DFT results

According to DFT-PBEsol, Nb2W2C3 (I4/mmm) has a lowest ω_opt(Γ) (< 0 if imaginary) of 106.5 cm^-1. According to PBEsol+DMFT at 600 K with a fixed double counting, paramagnetic, Co5Se6 (R-3) (double counting: fixed, kelvin: 600) has a band gap of the paramagnetic state from DMFT of 0.0 eV, a DFT+DMFT mass enhancement factor of 2.0, a DMFT-calculated electronic heat capacity coefficient per f.u. of 53.8 mJ/(mol K²), a largest long-time local moment (z component, paramagnetic DMFT) of 0.8 μB and a maximum instantaneous local moment along a single axis (DMFT) of 1.60 μB. According to PBEsol with the coupling to phonons, SrIr2Si2 (I4/mmm) has a γ of 3.87 mJ/(mol K²). At the PET-OMAD-S (machine-learned potential) level, Cd2HgSeTe2 (I-4m2) shows an atomic volume of 32 Å3/atom. According to r2SCAN+rVV10, Na7TaAs4 (Pmn2_1) has a density of 3.79 g/cm^3, a decomposition energy (negative if stable) of -64 meV per atom and a cohesive energy E_c of 3.00 eV/atom. At the DD-RSH-CAM with spin-orbit coupling level, CsH (Cmcm) shows a computed band gap of 4.8 eV. As measured, CsH (Fm-3m) has a band gap of 4.4 eV (at zero pressure). At the DFT-PBEsol level, sudburyite (PdSb) (P6_3/mmc) shows an atomic volume of 20 Å3/atom. When it is measured, the volume is 20.10 Å³/atom (diffraction). According to DFT-PBEsol, ZnSiN2 (P3m1) (+2% (0001) biaxial strain) has a hole eff. mass (directional harmonic avg.) of 0.575 m₀, a Hill shear modulus of 90.25 GPa, a VRH Young's modulus of 228.9 GPa, a C11 of 287.6 GPa and a C12 of 107.7 GPa. According to optB86b-vdW, IrTeBr (C2/m) has a density of 8.80 g/cm^3. According to r2SCAN+rVV10 with independent particles and HSE06's gap, where absorption reaches 1 per μm, BaS3 (P-42_1m) has a photon energy at which the absorption coefficient reaches 1 μm⁻¹ of 2.61 eV. According to MS2, Cs2AgBiBr6 (Fm-3m) has an atomic volume of 36 Å3/atom. At the HSE (25% exact exchange, 33% in cubic BN) defect energies in mass action level, a diamond (C) crystal grown at a temperature of 1700 °C with 10^19.65 boron atoms per cubic centimeter (remark: an upper limit) shows a log10(compensating charge concentration [cm^-3]) of 12. According to PBE+D3, low quartz (SiO2) (-1.5% (0001) biaxial strain) has a computed min. direct gap of 6.018 eV. Experiment gives unstrained SiO2 (P42/mnm) an optical gap of 8.75 eV (single crystal, 290 K, optical absorption threshold). According to revPBE, cubic ReO3 (15 GPa) has an atomic volume of 13 Å3/atom. In experiments on ReO3 (Pm-3m) at ambient pressure, the volume is 13.02 Å³/atom (diffraction). At the PBE, for the best-conducting or the mean polarisation level, MgAuAl (F-43m) (wavelength: 633, thickness: 10) shows an energy ħω_pl of the lowest plasma resonance (highest-conductivity or mean polarisation) of 2.62 eV. According to DFT-PBEsol, Cs2ZnNi3S4 (C222) (remark: the magnetic order is undecided) has a maximum local magnetic moment of 0.72 μB, a volume magnetization μ_0M of 0.00 T, a magnitude of the spin polarisation P at the Fermi energy of 0.0 % and a magnetic energy difference ΔE = E_other − E_FM (lowest-energy other order) of -3 meV per magnetic atom. At the hybrid DFT (HSE06) level, SrPa2O6 (I4/mmm) shows a computed direct gap E_g^dir of 3.75 eV. At the DFT-PBEsol level, α-Zr (3 GPa) shows an atomic volume of 22 Å3/atom. In experiments on Zr (P63/mmc) at ambient pressure, the volume is 23.28 Å³/atom (diffraction). At the hybrid DFT (HSE06) level, tetrarooseveltite (BiAsO4) shows a computed direct gap E_g^dir of 4.59 eV, a density of 7.63 g/cm^3 and a decomposition energy (negative if stable) of 17 meV per atom. In experiments on it, the density is 7.64 g/cm³ (tetrarooseveltite, scheelite type, from X-ray cell). According to DFT-PBE, Ni3Sn2S2 (R-3m) has a density of 6.72 g/cm^3, a decomposition energy (negative if stable) of -18 meV per atom, a cohesive energy E_c of 4.20 eV/atom and a density of states at the Fermi level of 0.53 per eV per atom. When it is measured, the density is 6.97 g/cm³ (rhombohedral, calculated from X-ray cell). According to RPBE, NaYS2 (R-3m) (compare: mixture) has an electronic band gap from the Hammer–Hansen–Nørskov (RPBE) functional of 2.48 eV. Experimentally, NaYS2 (R-3m) has a band gap of 4.01 eV (doped, band edge in photoluminescence excitation). According to r2SCAN+rVV10, CoRuP (P-62m) has a computed band gap of 0.0 eV. According to DFT-PBEsol, Mg2PtCd (Fm-3m) has a density of 8.56 g/cm^3 and a density of states at the Fermi level of 0.29 per eV per atom. According to GW (G0W0@r2SCAN), RbTiO2(OH) (Ama2) has a computed band gap of 6.4 eV. According to DFT-PBE, NaSrSb (P-62m) has a net magnetic moment μ of 0.0 Bohr magnetons per atom. According to DFT (r2SCAN), Mg4Sb2O9 (P-3c1) has a largest principal effective mass of holes of 9.83 m₀, a vertical energy spacing from the valence band edge to the next band below of 0.20 eV, a minimum interband spacing to the next-higher band over near-edge electron states of 0.77 eV, a minimum energy spacing between the highest and second-highest valence bands near the band edge of 0.00 eV, a splitting between the spin-up and spin-down conduction band minima of 0.00 eV and a splitting between the spin-up and spin-down valence band maxima of 0.00 eV. According to DFT-PBEsol, CsRb2Cl3 (P-3m1) has a computed band gap of 5.0 eV. According to DFT (r2SCAN), KCu8Se2 (Cmmm) has a net magnetic moment μ of 0.0 Bohr magnetons per atom. According to r2SCAN+rVV10, Li2Ba2OTe2 (I4/mmm) has a modulus of elasticity in shear of 20 GPa and an E-modulus of 50 GPa. At the DFT (r2SCAN) level, Y4ScNi2BiF (I4/mcm) (remark: the magnetic order is undecided) shows a maximum local magnetic moment of 0.27 μB, a volume magnetization μ_0M of 0.14 T, a magnitude of the spin polarisation P at the Fermi energy of 16 % and a magnetic energy difference ΔE = E_other − E_FM (lowest-energy other order) of 1.4 meV per magnetic atom. According to r2SCAN+U, Li3Ni2RuO6 (C2) has a magnetic energy difference ΔE = E_other − E_FM (lowest-energy other order) of -36 meV per magnetic atom. According to DFT (r2SCAN), Na2NiVF7 (Imma) (remark: the magnetic order is undecided) has a maximum local magnetic moment of 1.70 μB, a volume magnetization μ_0M of 0.00 T and a magnetic energy difference ΔE = E_other − E_FM (lowest-energy other order) of -20 meV per magnetic atom.